DFT results

vdW-DF2 predicts that Ir3Zr in Pm-3m, #221 (in the TiIr3 lattice) has a stiffness matrix element C44 of 214.5 GPa, a polycrystalline Poisson's ratio ν (Hill average) of 0.285, a longitudinal wave speed cL in a polycrystal of 5.474 km s⁻¹, an aggregate shear-wave velocity VS of 3.002 km s⁻¹ and a θD from the mean sound velocity of 398.2 K. EAM (force field) predicts that AlMo3 in P4/mmm, #123 (remark: doubtful: it relaxed to a cell whose proportions differ from the given one's by over 8%) has a stiffness matrix element C44 of 77.89 GPa, a polycrystalline Poisson's ratio ν (Hill average) of 0.303, a longitudinal wave speed cL in a polycrystal of 5.880 km s⁻¹, an aggregate shear-wave velocity VS of 3.127 km s⁻¹ and a θD from the mean sound velocity of 413.0 K. PET-OMat-S (machine-learned potential) gives AgCu2Sb in P-6m2, #187 a stiffness matrix element C44 of 26.25 GPa and a polycrystalline Poisson's ratio ν (Hill average) of 0.443. DFT-LDA predicts that NbIr3 in Pm-3m has a stiffness matrix element C44 of 278.4 GPa, a polycrystalline Poisson's ratio ν (Hill average) of 0.239, a longitudinal wave speed cL in a polycrystal of 5.893 km s⁻¹, an aggregate shear-wave velocity VS of 3.450 km s⁻¹ and a θD from the mean sound velocity of 468.5 K. DFT-LDA gives sodium in Im-3m, #229 (pressurized to 6 GPa) a stiffness matrix element C44 of 12.43 GPa and a polycrystalline Poisson's ratio ν (Hill average) of 0.405. Experiment gives Na (bcc, Im-3m) at ambient pressure a C44 of 4.2 GPa and a Poisson's ratio of 0.34 (298 K). PET-OMAD-S (machine-learned potential) gives C40 chromium disilicide a stiffness matrix element C44 of 129.4 GPa, a polycrystalline Poisson's ratio ν (Hill average) of 0.214, a longitudinal wave speed cL in a polycrystal of 8.704 km s⁻¹, an aggregate shear-wave velocity VS of 5.248 km s⁻¹ and a θD from the mean sound velocity of 763.2 K. As measured, CrSi2 (P6222) has a C44 of 149.1 GPa (single crystal), a Poisson's ratio of 0.18 and a Debye temperature of 793 K (single crystal, from elastic constants, from the single-crystal elastic constants of Nakamura). PET-OMat-S (machine-learned potential) predicts that rhombohedral sodium azide (R-3m symmetry prior to optimization) has a stiffness matrix element C44 of 2.85 GPa and a polycrystalline Poisson's ratio ν (Hill average) of 0.352. DFT (PBEsol) gives B2 HfRu in Pm-3m, #221 a stiffness matrix element C44 of 85.52 GPa, a polycrystalline Poisson's ratio ν (Hill average) of 0.290, a longitudinal wave speed cL in a polycrystal of 5.027 km s⁻¹, an aggregate shear-wave velocity VS of 2.733 km s⁻¹ and a θD from the mean sound velocity of 357.0 K.